Task: estimate the PET-OMAD-S (machine-learned potential) result for MgGa₂GeN₄ (No. 121).
Answer: lowest optical phonon at the zone centre (negative if imaginary) 197.9 cm⁻¹, mean linear thermal expansion coefficient at 300 K 3.711 10⁻⁶/K, mean Grüneisen parameter at 300 K 0.730, heat capacity at constant pressure at 300 K 141.68 J/(mol K) and entropy at 298.15 K 127.52 J/(mol K)

Q: What does PBEsol give for MgSc3C (Pm-3m)?
A: The lowest optical phonon at the zone centre (negative if imaginary) is 178.5 cm⁻¹, the mean linear thermal expansion coefficient at 300 K is 7.912 10⁻⁶/K, the mean Grüneisen parameter at 300 K is 1.061, the heat capacity at constant pressure at 300 K is 115.20 J/(mol K) and the entropy at 298.15 K is 130.45 J/(mol K).

Task: estimate the r²SCAN result for InAl4N5 (Imm2).
Answer: lowest optical phonon at the zone centre (negative if imaginary) 128.0 cm⁻¹, mean linear thermal expansion coefficient at 300 K 3.083 10⁻⁶/K, mean Grüneisen parameter at 300 K 0.771, heat capacity at constant pressure at 300 K 159.2 J/(mol K) and entropy at 298.15 K 124.1 J/(mol K)

Task: estimate the r²SCAN result for Hf3TiCN3 (Pm-3m).
Answer: lowest optical phonon at the zone centre (negative if imaginary) 149.5 cm⁻¹, mean linear thermal expansion coefficient at 300 K 6.268 10⁻⁶/K, mean Grüneisen parameter at 300 K 1.835, heat capacity at constant pressure at 300 K 157.60 J/(mol K) and entropy at 298.15 K 160.88 J/(mol K)

Task: estimate the PBEsol result for Al₄PAs₂Sb (No. 111).
Answer: lowest optical phonon at the zone centre (negative if imaginary) 79.63 cm⁻¹, mean linear thermal expansion coefficient at 300 K 3.317 10⁻⁶/K, mean Grüneisen parameter at 300 K 0.450, heat capacity at constant pressure at 300 K 176.16 J/(mol K) and entropy at 298.15 K 222.72 J/(mol K)

Task: estimate the r²SCAN result for PtSe (No. 131).
Answer: lowest optical phonon at the zone centre (negative if imaginary) 92.32 cm⁻¹, mean linear thermal expansion coefficient at 300 K 4.421 10⁻⁶/K, mean Grüneisen parameter at 300 K 0.820, heat capacity at constant pressure at 300 K 46.94 J/(mol K) and entropy at 298.15 K 69.46 J/(mol K)

Task: estimate the r²SCAN result for ZrS₂ (No. 11).
Answer: lowest optical phonon at the zone centre (negative if imaginary) 112.2 cm⁻¹, mean linear thermal expansion coefficient at 300 K 8.809 10⁻⁶/K, mean Grüneisen parameter at 300 K 1.170, heat capacity at constant pressure at 300 K 67.74 J/(mol K) and entropy at 298.15 K 79.68 J/(mol K)
Experiment gives ZrS2 (P-3m1) a linear thermal expansion coefficient of 11.7 10⁻⁶/K (300 to 1273 K), a heat capacity of 68.8 J/(mol K) (298 K) and a standard entropy of 18.7 cal/(mol K) (298 K).

Task: estimate the PBEsol result for Cr3Si-type Nb₃Sb (at 8 GPa).
Answer: lowest optical phonon at the zone centre (negative if imaginary) 122.5 cm⁻¹, mean linear thermal expansion coefficient at 300 K 5.687 10⁻⁶/K, mean Grüneisen parameter at 300 K 1.664, heat capacity at constant pressure at 300 K 95.40 J/(mol K) and entropy at 298.15 K 120.08 J/(mol K)
Experiment gives Nb0.75Sb0.25 (alloy, Pm-3n) at ambient pressure a heat capacity of 24.45 J/(mol K) (300 K, heat-pulse calorimetry).

Task: estimate the r²SCAN result for BSi2Bi (I-42d).
Answer: lowest optical phonon at the zone centre (negative if imaginary) 85.35 cm⁻¹, mean linear thermal expansion coefficient at 300 K 4.464 10⁻⁶/K, mean Grüneisen parameter at 300 K 0.691, heat capacity at constant pressure at 300 K 80.24 J/(mol K) and entropy at 298.15 K 93.60 J/(mol K)

Q: What does r²SCAN give for MgCdO₂ (No. 59)?
A: The lowest optical phonon at the zone centre (negative if imaginary) is 97.25 cm⁻¹, the mean linear thermal expansion coefficient at 300 K is 11.81 10⁻⁶/K, the mean Grüneisen parameter at 300 K is 1.830, the heat capacity at constant pressure at 300 K is 84.12 J/(mol K) and the entropy at 298.15 K is 85.60 J/(mol K).

Task: estimate the PBEsol result for Rh (P63/mmc).
Answer: lowest optical phonon at the zone centre (negative if imaginary) 96.02 cm⁻¹, mean linear thermal expansion coefficient at 300 K 7.691 10⁻⁶/K, thermal expansion coefficient across the c axis at 300 K 7.367 10⁻⁶/K, thermal expansion coefficient along the c axis at 300 K 8.337 10⁻⁶/K, mean Grüneisen parameter at 300 K 2.280 and heat capacity at constant pressure at 300 K 24.80 J/(mol K)
As measured, Rh (Fm-3m) has a linear thermal expansion coefficient of 8.5 10⁻⁶/K (electrodeposit), a Grüneisen parameter of 2.26 and a heat capacity of 25.5 J/(mol K) (293 K, labelled c_v in source). As measured, Rh (fcc (A1), Fm-3m) has a linear thermal expansion coefficient of 8.5 10⁻⁶/K (273 to 373 K). As measured, Rh (fcc, Fm-3m) has a linear thermal expansion coefficient of 8.3 10⁻⁶/K (293 to 373 K).

Q: What does PET-OMAD-S (machine-learned potential) give for PtS₂ (No. 227)?
A: The lowest optical phonon at the zone centre (negative if imaginary) is 87.13 cm⁻¹, the mean linear thermal expansion coefficient at 300 K is 3.211 10⁻⁶/K, the mean Grüneisen parameter at 300 K is 0.237, the heat capacity at constant pressure at 300 K is 65.85 J/(mol K) and the entropy at 298.15 K is 77.88 J/(mol K).
Measurements on PtS2 (Cd(OH)2 type, P-3m1) find a linear thermal expansion coefficient of 37 10⁻⁶/K (powder, along c, 293 to 523 K, high-temperature X-ray diffraction). Measurements on PtS2 (P-3m1) find a heat capacity of 65.9 J/(mol K) (298.15 K). Measurements on PtS2 (trigonal, P-3m1) find a standard entropy of 75 J/(mol K).

Q: What does r²SCAN give for ScS (No. 194)?
A: The lowest optical phonon at the zone centre (negative if imaginary) is 209.0 cm⁻¹, the mean linear thermal expansion coefficient at 300 K is 10.53 10⁻⁶/K, the thermal expansion coefficient across the c axis at 300 K is 10.80 10⁻⁶/K, the thermal expansion coefficient along the c axis at 300 K is 9.994 10⁻⁶/K, the mean Grüneisen parameter at 300 K is 1.552 and the heat capacity at constant pressure at 300 K is 46.14 J/(mol K).

Q: What does r²SCAN give for YO₂ (No. 12)?
A: The lowest optical phonon at the zone centre (negative if imaginary) is 139.0 cm⁻¹, the mean linear thermal expansion coefficient at 300 K is 6.064 10⁻⁶/K, the mean Grüneisen parameter at 300 K is 1.057, the heat capacity at constant pressure at 300 K is 59.19 J/(mol K) and the entropy at 298.15 K is 57.60 J/(mol K).

Task: estimate the PBEsol result for Ti₃CN₂ (No. 139).
Answer: lowest optical phonon at the zone centre (negative if imaginary) 241.1 cm⁻¹, mean linear thermal expansion coefficient at 300 K 6.269 10⁻⁶/K, mean Grüneisen parameter at 300 K 1.726, heat capacity at constant pressure at 300 K 108.78 J/(mol K) and entropy at 298.15 K 84.60 J/(mol K)

Q: What does PET-OMAD-S (machine-learned potential) give for chalcopyrite MgGeP₂?
A: The lowest optical phonon at the zone centre (negative if imaginary) is 96.75 cm⁻¹, the mean linear thermal expansion coefficient at 300 K is 3.950 10⁻⁶/K, the mean Grüneisen parameter at 300 K is 0.478, the heat capacity at constant pressure at 300 K is 87.52 J/(mol K) and the entropy at 298.15 K is 105.96 J/(mol K).